DFT results

According to r²SCAN, BaCu2Si [Pmmn] has an absorption cross section per unit volume of a small sphere in water from 400 to 700 nm of 22 μm²/μm³ and an absorption cross section per unit volume of a small sphere in water from 700 to 1350 nm of 5.5 μm²/μm³.

According to r²SCAN+rVV10, AsSe2 [C2/m] has a K/μ of 2.32, a longitudinal sound velocity vL of 3.01 km/s, a vt of 1.57 km/s, a Debye-averaged speed of sound of 1.76 km/s, a T_Debye of 180 K and a κph,min of 0.40 W/(m K).

At the HSE level, InAlF4 [P4/mmm] shows a computed energy band gap of 3.92 eV.

At the r²SCAN+rVV10 level, Ra3In2Bi4 [C2/m] shows a reflectance at 450 nm of 44 %, a reflectance at 550 nm of 42 %, a reflectance at 633 nm of 40 % and a reflectance at 650 nm of 40 %.

At the r²SCAN+rVV10 level, BaSrMgAsP [Cmc21] shows an electron effective mass of 0.54 m_0.

At the r²SCAN level, Fr2(NH3)H2 [Cm] shows a formation enthalpy of -0.25 eV/atom.

At the N12-SX level, CsLiCdTe2 [I-4m2] shows a computed energy band gap of 2.37 eV.

According to r²SCAN, CaLaAuGa [F-43m] has an interband ε2 at 0.5 eV of 40, an interband ε2 at 0.75 eV of 29, an interband ε2 at 1 eV of 24, an interband ε2 at 1.25 eV of 18, an interband ε2 at 1.5 eV of 18 and an interband ε2 at 2 eV of 21.

At the r²SCAN with HSE06 band edges level, the tantalum self-interstitial in Li5TaO5 [C2/m] (remark: further charges may be stable) shows a 0–0 transition energy for hole capture starting from charge state +3 of 3.50 eV, a lattice relaxation energy for hole capture by the +3 charge state of 1.45 eV, an average phonon energy ⟨ħω⟩ for hole trapping at a defect of charge +3 of 55 meV, a lower limit of the Huang-Rhys parameter for hole capture at q = +3 of 26.1, a classical nonradiative hole-trapping barrier (defect charge +3 before capture) of 0.73 eV and a luminescence peak if a centre of charge +3 captures a hole radiatively of 2.06 eV.

According to GGA-PBEsol, Cu6Fe2SnS8 [P-4m2] (-1.5% biaxial strain in the (001) plane) (remark: not the ground state) has a net spin moment of 0.30 Bohr magnetons per atom.

At the r²SCAN with HSE06 band edges level, cerium replacing strontium in Sr2CuO2Br [R-3m] shows a ZPL energy for electron capture by the +2 charge state of 3.12 eV, a Franck–Condon shift for electron capture at charge +2 of 0.66 eV, a mean phonon energy ħω for electron capture at q = +2 of 55 meV and an emission peak energy for radiative electron capture in charge state +2 of 2.46 eV.

At the r²SCAN with HSE06 band edges level, nitrogen replacing sulfur in AgCuCdSiS4 [I-4] (in the growth that favours it most) (remark: further charges may be stable) shows a defect formation energy ΔHD,q (q = 0, EF = EV) of 2.77 eV and a defect formation energy ΔHD,q (q = -1, EF = EV) of 3.53 eV.

At the r²SCAN + spin-orbit coupling level, PrAgPb [P63mc] (remark: The undoped crystal's own electrons and holes change the coefficient by 10 μV/K or more up to 10²⁰ per cm³ at 300 K, up to 10²⁰ at 600 K and up to 10²⁰ at 900 K, and the second set's often at heavier doping and lower temperature too. Those values, of which some even have their sign reversed, hang on the overlap, and on giving electrons and holes the same relaxation time. r2SCAN can close a real gap. In the DFT code and without spin-orbit coupling, HSE06 gives these bands no gap) shows an intrinsic a-axis thermopower at 300 K of -18 uV/K, an intrinsic a-axis thermopower at 600 K of -23 uV/K, an intrinsic a-axis thermopower at 900 K of -23 uV/K, a Seebeck tensor component Scc at 300 K without doping of -51 uV/K, a Seebeck tensor component Scc at 600 K without doping of -78 uV/K and a Seebeck tensor component Scc at 900 K without doping of -77 uV/K.

At the SCAN level, Ni3Ti-type ZrPd3 shows a formation enthalpy of -0.89 eV/atom. As measured, it has a formation enthalpy of -337.6 kJ/mol (powder, direct synthesis calorimetry).

At the r²SCAN+rVV10 with HSE06 band edges level, a boron vacancy defect in BPS4 [I222] shows a ZPL energy for electron capture by the 0 charge state of 2.35 eV, a Franck–Condon shift for electron capture at charge 0 of 1.35 eV, a mean phonon energy ħω for electron capture at q = 0 of 26 meV, a Huang–Rhys factor S (lower bound, electron capture, q = 0) of 52.8, a classical energy barrier to non-radiative electron capture by the defect in charge state 0 of 0.18 eV and an emission peak energy for radiative electron capture in charge state 0 of 0.99 eV.

At the HSE level, BaCaGeS4 [P21/m] shows a computed energy band gap of 3.50 eV.

According to r²SCAN+SOC, MgTi3Ru4 [R-3m] has a near-Fermi-level density of states (DOS, window half-width ≈ 0.2 eV) of 0.644 states/eV per atom.

According to r²SCAN, CoSc2IO8 [Cmmm] has a mean Bader effective charge QB of Co of 1.72 e, a mean Bader effective charge QB of Sc of 2.14 e, a mean Bader effective charge QB of I of 3.71 e and a mean Bader effective charge QB of O of -1.21 e.

According to r²SCAN, TiCuAs2 [P4/nmm] has an absorption cross section per unit volume of a small sphere in water from 400 to 700 nm of 12 μm²/μm³ and an absorption cross section per unit volume of a small sphere in water from 700 to 1350 nm of 3.6 μm²/μm³.

According to r²SCAN+rVV10, ferroelectric orthorhombic HfO2(100) with an A15 Nb3Au(100) overlayer (remark: this method failed a lab check: work of separation) has a work of separation W_sep of 2.52 J/m2.

According to r²SCAN, Y5AuGa4 [P4/mmm] (remark: metallic, and in good metals electrons carry most of the heat) has a K/μ of 2.11, a longitudinal sound velocity vL of 4.24 km/s, a vt of 2.28 km/s, a Debye-averaged speed of sound of 2.55 km/s, a T_Debye of 268 K and a κph,min of 0.61 W/(m K).

According to DD-RSH-CAM with spin-orbit coupling, Ag5IO6 [R-3c] (on the r2SCAN structure) has a computed energy band gap of 1.61 eV. Experimentally, it has a band gap of 1.4 eV (optical).

At the r²SCAN level, Co5Ni [C2/m] shows an unscreened plasma frequency of 7.14 eV, an rms Fermi velocity ⟨v_F²⟩^(1/2) of 4.94 ×10⁵ m/s, a λ × ρ0 of 6.68 ×10⁻¹⁶ Ω m², a minimum unscreened plasma frequency of 7.05 eV, an ωp,max of 7.22 eV and a product of resistivity and electron mean free path along the most favourable axis of 6.17 ×10⁻¹⁶ Ω m².

According to r²SCAN, Y3ScSi2C [Immm] has a volume per atom of 22.1 Å3/atom.

According to r²SCAN, spinel CdRh2O4 has a modulus of elasticity in shear of 43.9 GPa, an elastic modulus (E) of 122 GPa, a Poisson's ratio σ of 0.39, a calculated density of 7.46 g cm⁻³, a bulk modulus B of 189 GPa and a Ranganathan–Ostoja-Starzewski anisotropy index of 0.69.

At the r²SCAN level, Cu3POSe3 [Cm] shows an energy separation ΔE to the next valence band of 0.62 eV.

According to r²SCAN, Sr7YbIr2O12 [R32] has an unscreened plasma frequency of 0.65 eV, an rms Fermi velocity ⟨v_F²⟩^(1/2) of 0.76 ×10⁵ m/s, a λ × ρ0 of 91.3 ×10⁻¹⁶ Ω m², a minimum unscreened plasma frequency of 0.62 eV, an ωp,max of 0.67 eV and a product of resistivity and electron mean free path along the most favourable axis of 88.6 ×10⁻¹⁶ Ω m².

At the SevenNet-l3i5 (machine-learned potential) level, Y3PS2 [P-3m1] shows a volume per atom of 21.8 Å3/atom.

At the r²SCAN+rVV10 level, Cs2NaInI4 [P2/m] shows an electron effective mass of 0.60 m_0.

According to r²SCAN+U, the Ti3V2O9(100) surface [C2/c] (terminated by O over Ti) has an occupied surface-state energy relative to the VBM of 0.28 eV and a mean of the two principal surface stresses (tension positive) of 2.4 N/m.

According to r²SCAN, CsCl-type LuHg has an electrical resistivity at 300 K of 20.0 μΩ-cm.

At the r²SCAN+rVV10 level, Nd2USe5 [Pnma] shows a size of the spin moment μS per uranium atom with spin-orbit interaction, neglecting 4f moments of 1.87 μB and a net non-4f spin moment including spin–orbit interaction of 0.08 μB per formula unit.